In the lab, HgCr2O4 (Fd-3m) shows a volume of 11.53 Å³/atom (293 K, diffraction). Calculations on mercury chromite (HgCr2O4) (I41/amd) with PET-OMat-S (machine-learned potential) (remark: doubtful) yield a mean atomic volume of 12.4 A^3/atom.
With HSE06, we obtain for Al5In5Be4Li2Si8N24 (P1) a net spin moment of 0.00 μB per atom.
Calculations on fluorine at the oxygen position (F_{O}) in 2H-silver cobalt oxide (in the growth that favours it most) with r2SCAN with HSE06 band edges (remark: further charges may be stable) yield a defect formation energy E^f for a mid-gap Fermi level of 1.02 eV.
Calculations on GaZn2La5 (I4/mcm) with r2SCAN yield an electronic density of states at the Fermi level N(EF) of 0.88 per eV per atom.
Calculations on cuprite Cu2O(111) covered by trigonal CaMg2N2(0001) with r2SCAN+rVV10 with HSE06 band edges yield a valence band offset Ev(CaMg2N2) − Ev(Cu2O) of 0.401 eV and a conduction band offset Ec(CaMg2N2) − Ec(Cu2O) of 1.75 eV.
Calculations on CoNa6Br8 (Fm-3m) with r2SCAN yield a ΔEf of -1.56 eV per atom.
With HSE06, we obtain for PtRb2H4 (P42/mnm) a computed minimum vertical gap between the valence and conduction bands of 4.45 eV, a computed energy gap including spin-orbit interaction of 4.14 eV and a computed minimum direct band gap with spin-orbit coupling of 4.15 eV.
With r2SCAN, we obtain for SrHf4As6O24 (R-3) a ΔE_hull of 0.0 meV/atom, an atomization energy per atom of 5.58 eV per atom, a crystal density of 4.92 g/cm³ and an E_form (SOC) of -2.355 eV per atom.
With r2SCAN, we obtain for Al4Ir5RuMo2 (I4/mmm) (+1.6% uniaxial strain along [100], other dimensions held) a lowest optical-branch frequency at the BZ center (negative for an imaginary mode) of 96.33 cm-1.
With OFR2, we obtain for Hg4S3Te (Amm2) a ΔEf of -0.17 eV per atom.
With PBEsol, we obtain for a neutral magnesium monovacancy (V_{Mg}) in AlZn3Mg2 (R-3m) (24-atom cell) a DOS within ~0.4 eV of EF of 0.319 states/eV per atom.
With r2SCAN+rVV10, we obtain for BaSiAs3 (P1) a number of 5p electrons per barium atom in filled states of 6.0, a normalized first moment of the occupied Ba 5p projected density of states about EF of -13.82 eV, a number of 3p electrons per silicon atom in filled states of 2.5, a number of 4s electrons per arsenic atom in filled states of 1.7, a normalized first moment of the occupied As 4s projected density of states about EF of -10.53 eV and a number of 4p electrons per arsenic atom in filled states of 3.8.
Calculations on Pt4Ce3 (R-3) with r2SCAN yield an orbital-resolved DOS at EF for Ce 5d (eV⁻¹ per Ce atom) of 0.67, an orbital-resolved DOS at EF for Ce 4f (eV⁻¹ per Ce atom) of 1.91 and an orbital-resolved DOS at EF for Pt 5d (eV⁻¹ per Pt atom) of 0.13.
With r2SCAN+U, we obtain for Co6OF11 (Amm2) a Co–O nearest-neighbor distance of 1.73 Å and a Co–F nearest-neighbor distance of 1.99 Å.
Calculations on PbAu3La4 (Pmm2) with PET-OMat-S (machine-learned potential) yield a ΔEf of -0.75 eV per atom.
With r2SCAN+rVV10, we obtain for BiSbBr6 (C2) a ΔE_hull of 12 meV/atom, an atomization energy per atom of 2.51 eV per atom, a crystal density of 4.88 g/cm³ and an E_form (SOC) of -0.675 eV per atom.
With r2SCAN with HSE06 band edges, we obtain for neodymium at the mercury position (Nd_{Hg}) in wurtzite-stannite HgCu2SiSe4 (in the growth that favours it most) a defect formation energy E^f for a mid-gap Fermi level of 1.26 eV.
Calculations on SnTi3N (Cmcm) with PBEsol+DMFT at 600 K with a fixed double counting, paramagnetic yield a DMFT-calculated electronic gap of the paramagnet of 0.0 eV, a m*/m_band (DMFT) of 1.23, a linear specific-heat coefficient γ (DMFT, per f.u.) of 9.8 mJ/(mol K²), a largest single-axis instantaneous local moment from dynamical mean-field theory of 1.60 μB and a largest screened local moment along one axis from paramagnetic DMFT of 0.17 μB.
Calculations on VTl6Br8 (Fm-3m) with r2SCAN+U+rVV10 yield an n-type DOS effective mass of 0.31 m0, a 300 K effective density of conduction-band states NC of 4.3e+18 per cm³, an energy separation to the next conduction band of the same spin of 0.37 eV, a hole effective mass of 1.2 m0, a hole density-of-states effective mass of 1.4 m0 and a valence band effective density of states Nv at 300 K of 4.2e+19 per cm³.
With r2SCAN+rVV10, we obtain for ScCeSb (I4/mmm) a rate of change of the top mode's frequency with pressure of 6.2 cm-1/GPa, a mode Grüneisen parameter of the highest-frequency phonon of 1.69, a minimum mode Grüneisen parameter γ_min (ω ≥ 50 cm-1) of 1.0 and a bulk modulus of elasticity of 64 GPa.
With r2SCAN, we obtain for CoInZrSe3 (Cmcm) a spin-wave velocity vsw (maximum) of 17 km/s.
With r2SCAN with HSE06 band edges, we obtain for chromium at the hafnium position (Cr_{Hf}) in HfBi2CaO6 (R3) (remark: further charges may be stable) a donor level (+1/0) above Ev of 1.46 eV, a donor level (+1/0) below Ec of 2.83 eV, an acceptor level (0/-1) above Ev of 1.60 eV and an acceptor level (0/-1) below Ec of 2.69 eV.
Calculations on EuIrGe3 (I4mm) with r2SCAN (remark: metallic, and in good metals electrons carry most of the heat) yield a bulk-to-shear modulus ratio of 2.13, a longitudinal elastic wave velocity (vl) of 4.19 km/s, a transverse speed of sound of 2.25 km/s, an average speed of sound of 2.51 km/s, a θ_Debye of 277 K and a minimum phonon thermal conductivity of 0.66 W/mK.
Calculations on CdPbAsSb (Cc) with rVV10 yield a computed bandgap of 0.00 eV.
With r2SCAN+U+rVV10, we obtain for molybdenum tetrafluoride (MoF4) (P21/c) a computed bandgap of 1.79 eV.
Experiment gives Mn2O3 (Ia-3) a volume of 10.44 Å³/atom (diffraction). With r2SCAN+U, we obtain for manganese(III) oxide (Mn2O3) (C2/c) a mean atomic volume of 10.4 A^3/atom.
With r2SCAN+U, we obtain for ScNiTeO6 (P42nm) an average nickel spin moment with its induced spin polarisation included of 1 μB.
With r2SCAN+rVV10, we obtain for a film of α-MoGe2(100) on hexagonal CdS(10-10) a shortest interatomic distance across the interface of 2.39 Å and an interfacial dipole of 0.19 eV.
With r2SCAN, we obtain for BaCuIn6 (P4/mmm) a ħω_p (intraband, unscreened) of 4.56 eV, a minimum unscreened plasma energy over polarizations of 3.58 eV, a position of the lowest plasmon resonance of 10.91 eV, a plasmonic figure of merit −ε′/ε″ at 633 nm of 0.21, a fraction of incident sunlight absorbed by an opaque specimen of 33 % and a daylight transmittance of a 10 nm film of 18 %.
Calculations on a selenium monovacancy (V_{Se}) in beta-germanium diselenide (site 4e at 0.17 0.02 0.19) with HSE06 (remark: further charges may be stable) yield an E_ZPL (hole capture, initial charge -1) of 2.10 eV, a relaxation energy for hole capture in charge state -1 of 0.66 eV, a mean phonon energy ħω for hole capture at q = -1 of 17 meV, a HR factor S, lower limit (h⁺ capture, charge state -1) of 39.4, a crossing-point barrier for nonradiative multiphonon hole capture by the center in charge state -1 of 0.80 eV and a peak photon energy emitted if hole capture by the -1 charge state is radiative of 1.44 eV.
Calculations on Ga3Zn2Ag7 (P2/m) with r2SCAN yield a mean atomic volume of 16.9 A^3/atom.
With LDA, we obtain for Rh3Au (Pm-3m) a lowest optical-branch frequency at the BZ center (negative for an imaginary mode) of 138.7 cm-1.